Al4(P2S6)3 (space group C2), P vacancy, site 4c at 0.19 0.19 0.17, in the growth that favours it most | r²SCAN+rVV10 with HSE06 band edges (remark: further charges may be stable) | defect formation energy of the +3 charge state for E_F at the valence band edge: 0.81 eV | defect formation energy of the +1 charge state for E_F at the valence band edge: 0.29 eV | defect formation energy of the 0 charge state for E_F at the valence band edge: 1.99 eV | defect formation energy of the -1 charge state for E_F at the valence band edge: 3.75 eV
In2O(PO4) (space group P-1), electrons | HSE06 + SOC | peak τ-scaled power factor σS²/τ at room temperature: 5.8 ×10¹⁰ W/(m K² s) | peak τ-scaled power factor σS²/τ at 600 K: 16 ×10¹⁰ W/(m K² s) | peak τ-scaled power factor σS²/τ at 900 K: 26 ×10¹⁰ W/(m K² s)
cubic AlPtMnTi (space group F-43m, #216), (110)-oriented surface, 6.3 Å thick film | LDA | WF: 4.43 eV
orthorhombic SrB4O7 (strontium tetraborate) (space group Pmn21, #31), electrons | HSE06 + SOC | Seebeck coefficient at room temperature and a carrier concentration of 1e+18 cm⁻³: -511 uV/K | Seebeck coefficient at room temperature and a carrier concentration of 1e+19 cm⁻³: -315 uV/K | Seebeck coefficient at room temperature and a carrier concentration of 1e+20 cm⁻³: -143 uV/K | Seebeck coefficient at room temperature and a carrier concentration of 1e+21 cm⁻³: -41 uV/K
V6IrSi (space group Pm-3) | r2SCAN | unscreened Drude plasma energy: 3.12 eV | lowest plasmon energy: 17.65 eV | plasmonic quality factor −ε_1/ε_2 at 633 nm: 0.26 | opaque-surface solar absorptance α_sol: 34 % | T_lum (film thickness 10 nm): 13 % | mean imaginary dielectric constant ε₂ due to interband transitions at wavelengths of 800 to 2500 nm: 59
triclinic AgSiF6 (space group P-1, #2) | r2SCAN | NN Si–F separation: 1.65 Å | NN Ag–F separation: 2.12 Å
zinc blende gallium monophosphide, Ga and P on each other's sites, charge: 0 | r2SCAN | formation energy of a pair of neighbouring anti-site defects: 3.09 eV
monoclinic Ga2ZnTe2S2 (space group C2, #5) | r²SCAN+rVV10 shifted to the HSE06 gap | calculated absorption threshold measured from the band-gap energy: 0.67 eV | lowest photon energy with direct absorption coefficient α_dir ≥ 10 μm⁻¹: 2.98 eV | α_dir(589 nm): 0.34 per μm | photovoltaic efficiency limit of a 0.5 μm film from direct optical transitions: 12.9 %
monoclinic Sn4Au3 (space group C2/m, #12) | PBEsol (remark: without LO-TO splitting) | highest-frequency Γ mode without LO–TO splitting: 146 cm^-1
tetragonal HgAg2SiS4 (space group I-42m, #121) | r2SCAN | total magnetic moment per atom: 0.00 μB per atom
monoclinic Al2GaLa8 (space group C2/m, #12) | r2SCAN | Re(ε) at 633 nm: -8.2 | imaginary relative permittivity (2nk) at 633 nm: 26
Na5Nd4Si4O16F (space group I-4), Zr on Nd's site | r²SCAN with HSE06 band edges (remark: further charges may be stable) | non-4f unpaired-electron count for net charge +1: 0.00 | non-4f unpaired-electron count for net charge 0: 1
orthorhombic Pd3La4Si (space group Pmm2, #25) | r2SCAN (remark: metallic, and in good metals electrons carry most of the heat) | Pugh's ratio B/G: 3.87 | longitudinal sound velocity: 3.53 km/s | transverse sound velocity: 1.55 km/s | average acoustic velocity: 1.75 km/s | Debye characteristic temperature: 176 K | minimum phonon thermal conductivity: 0.42 W m-1 K-1
orthorhombic HfGeO4 (hafnium germanate) (space group Pmn21, #31) | rMS-RPBEl (remark: doubtful: it includes the strain energy of another functional's geometry) | enthalpy of formation: -2.36 eV atom⁻¹
tetragonal barium metatitanate | rVV10 | lattice parameter along the a axis: 4.011 Å | length of lattice vector c: 4.146 Å; vs expt.: a = 3.992, c = 4.032 Å (tetragonal perovskite)
tetragonal TlSe (space group I4/mcm), electrons | r²SCAN + SOC (remark: The undoped crystal's own electrons and holes change the coefficient by 10 μV/K or more up to 10¹⁸ per cm³ at 300 K, up to 10¹⁹ at 600 K and up to 10²⁰ at 900 K, and the second set's often at heavier doping and lower temperature too. Those values hang on the gap, and on giving electrons and holes the same relaxation time. r2SCAN usually makes a gap too narrow. HSE06 gives these bands a gap of 0.44 eV) | Seebeck coefficient at room temperature and a carrier concentration of 1e+18 cm⁻³: -274 uV/K | Seebeck coefficient at room temperature and a carrier concentration of 1e+19 cm⁻³: -231 uV/K | Seebeck coefficient at room temperature and a carrier concentration of 1e+20 cm⁻³: -84 uV/K | Seebeck coefficient at room temperature and a carrier concentration of 1e+21 cm⁻³: -40 uV/K
trigonal V2TiSrO8 (space group P-3m1, #164) | PBEsol | enthalpy of formation: -2.77 eV atom⁻¹
Sr3CaMn2O5S2 (space group I-4m2), at 300 K | r2SCAN | cutoff frequency for 50% of the phonon heat transport: 66 cm^-1 | cutoff frequency for 90% of the phonon heat transport: 272 cm^-1
tetragonal SnIn2S (space group I-42d, #122) | r²SCAN+rVV10 | elastic stiffness constant C11: 57.1 GPa | elastic stiffness constant C12: 41.0 GPa | elastic stiffness constant C13: 38.2 GPa | elastic stiffness constant C33: 64.6 GPa | elastic stiffness constant C44: 24.9 GPa | elastic stiffness constant C66: 26.7 GPa
Ca4NpN5 (space group I4/m) | r2SCAN | atomic volume: 14.6 Å³ per atom
cubic CuMo3 (space group Pm-3n, #223) | MACE-MPA-0 (machine-learned potential) | enthalpy of formation: 0.11 eV atom⁻¹
monoclinic VBaRbS4 (space group P21/m, #11) | r²SCAN+rVV10 | distance to the convex hull: 0.0 meV/atom | cohesive energy: 4.53 eV atom⁻¹ | ρ: 3.39 g/cm³
orthorhombic Ni5Ti (space group Cmmm, #65), biaxially strained by -0.75% in the (001) plane | HSE06 | atomic volume: 11.0 Å³ per atom
NaCuSe (space group P4/nmm) | HSE06 + SOC | relaxation-time-normalized electrical conductivity of the undoped crystal parallel to the a axis at 600 K: 5.6e-05 ×10¹⁸ per Ω m s | relaxation-time-normalized electrical conductivity of the undoped crystal parallel to the a axis at 900 K: 0.0050 ×10¹⁸ per Ω m s | intrinsic σ/τ along c at 600 K: 4.4e-05 ×10¹⁸ per Ω m s | intrinsic σ/τ along c at 900 K: 0.0039 ×10¹⁸ per Ω m s
SrWON2 (space group Pmc21) | r2SCAN | mean atoms-in-molecules (AIM) basin volume for Sr: 15.8 Å^3 | mean atoms-in-molecules (AIM) basin volume for W: 9.7 Å^3 | mean atoms-in-molecules (AIM) basin volume for O: 12.4 Å^3 | mean atoms-in-molecules (AIM) basin volume for N: 13.5 Å^3
rhombohedral Al4Co3 (space group R-3m, #166) | r2SCAN (remark: metallic, and in good metals electrons carry most of the heat) | Pugh's ratio B/G: 1.45 | longitudinal sound velocity: 7.00 km/s | transverse sound velocity: 4.20 km/s | average acoustic velocity: 4.64 km/s | Debye characteristic temperature: 592 K | minimum phonon thermal conductivity: 1.6 W m-1 K-1
Fe2AlB2 (space group P4/mbm) | r2SCAN | unscreened Drude plasma energy: 2.58 eV | minimum Drude plasma frequency over polarization directions: 2.30 eV | opaque-surface solar absorptance α_sol: 51 % | T_lum (film thickness 10 nm): 27 % | mean imaginary dielectric constant ε₂ due to interband transitions at wavelengths of 800 to 2500 nm: 20
layered perovskite MoSr2O4 | r2SCAN | bulk elastic modulus: 145 GPa
rhombohedral Al3FeCu4O8 (space group R-3m, #166) | r²SCAN+U | energy lowering from the most stable collinear to a spiral spin structure: 1.1 meV per magnetic atom | spin-spiral wavelength λ: 18 Å | angle away from parallel or antiparallel alignment for the spiral's nearest rotating spins: 64 ° | magnitude of the spin-spiral wave vector q: 200 ° per nm
Ti5B6 (space group Cmmm) | r2SCAN | axial strain ε_a (%) at a volume strain of 1%: 0.30 | Δb/b (%) per 1% ΔV/V: 0.34 | % change in c per 1% change in cell volume: 0.36
tetragonal PdPtMn2 (space group P4/mmm, #123) | r²SCAN+rVV10 (remark: not the ground state) | DOS near E_F (about ±0.2 eV): 0.274 states/eV per atom | Fermi-surface average of v_F: 8.391 10⁵ m/s | spin polarisation of the electronic states near the Fermi level: -10.99 % | maximum spin magnetic moment on a single atom: 4.121 Bohr magnetons; vs expt.: ordered moment 4.093 μB (L1_0 (CuAu-I type), Pt/Pd disordered, for Mn, 296 K, neutron powder diffraction)
hexagonal Ga2Ir3Mg3B (space group P-62m, #189) | r2SCAN | magnitude of C_Q(Ga): 56.1 MHz | highest nuclear quadrupole resonance frequency of gallium: 28.0 MHz | zz component of the B electric-field-gradient tensor in its principal axis system: -0.50 ×10²¹ V/m² | B quadrupolar asymmetry parameter η_Q: 0.00 | magnitude of C_Q(B): 0.491 MHz | highest nuclear quadrupole resonance frequency of boron: 0.246 MHz